Task: estimate the DFT-PBEsol result for rock-salt cesium bromide (space group Fm-3m, #225).
Answer: shear modulus (Hill average) 5.70 GPa, Young's modulus (Hill average) 14.87 GPa, elastic constant C11 30.10 GPa, elastic constant C12 3.88 GPa and elastic constant C44 3.01 GPa
Experiment gives CsBr (Pm-3m) a shear modulus of 9 GPa (polycrystal, 260 K, Hill average computed from single-crystal elastic constants) and a Young's modulus of 22.4 GPa (polycrystal, 293 K, Hill average computed from single-crystal elastic constants).

Task: estimate the Tsu-Esaki tunnelling with the PBEsol/HSE06 barrier and PBEsol band mass result for the HfN gate on 2.4 nm HfO2 with a 0.5 nm SiO2 interfacial layer and 3 C in the oxygen plane.
Answer: log10 of the gate leakage -5.16 A/cm²

Q: What does DFT-r2SCAN give for potassium mercury scandium telluride (KHgScTe3) (space group Cmcm, #63)?
A: The electronic permittivity is 8.21, the lowest optical vibration is 29 cm⁻¹, the highest vibration at Γ, with the longitudinal shift is 227 cm⁻¹, the largest principal Born charge of Sc is 5.05 e and the largest principal refractive index is 3.16.

Q: What does PBE+D3 give for wurtzite boron phosphide (+2% biaxial strain in the (0001) plane) (remark: without LO-TO splitting)?
A: The top optical phonon is 796 cm⁻¹.
When unstrained BP (zinc blende, F-43m) is measured, the highest zone-centre phonon is 794 cm⁻¹ (300 K, Raman scattering).

Task: estimate the DFT-r2SCAN result for calcium gold nitride (Ca2AuN) (space group Cmcm, #63).
Answer: density 6.16 g/cm³, energy above competing phases -38 meV/atom, cohesive energy 4.01 eV/atom and states at Fermi level 0.08 per eV per atom

Q: What does PBEsol+DMFT at 600 K with U = 7 eV, paramagnetic give for perovskite CdVO3 (space group Pnma, #62) (u: 7.0, double counting: following, kelvin: 600)?
A: The paramagnet's gap by DMFT is 0.0 eV, the mass enhancement by DMFT is 3.1, the electronic heat capacity coefficient γ by DMFT, per formula unit is 21.0 mJ/(mol K²), the paramagnet's largest lasting local moment along one axis by DMFT is 0.8 μB and the largest instantaneous local moment along one axis by DMFT is 1.57 μB.

Task: estimate the r2SCAN+rVV10 result for TmPtOS2Cl (space group P-3m1, #164).
Answer: free path beyond which half of the heat is carried at 300 K by the Boltzmann equation in r2SCAN 159.8 nm, mean lattice thermal conductivity with one isotope of each element at 300 K by the Boltzmann equation in r2SCAN 42.86 W/(m K) and share of the heat-carrying phonons' scattering that is by four-phonon collisions at 300 K by the Boltzmann equation in r2SCAN 5 %

Task: estimate the DFT-r2SCAN result for rubidium chromium nitride (Rb3CrN3) (space group Cmcm, #63).
Answer: volume 21 Å³ per atom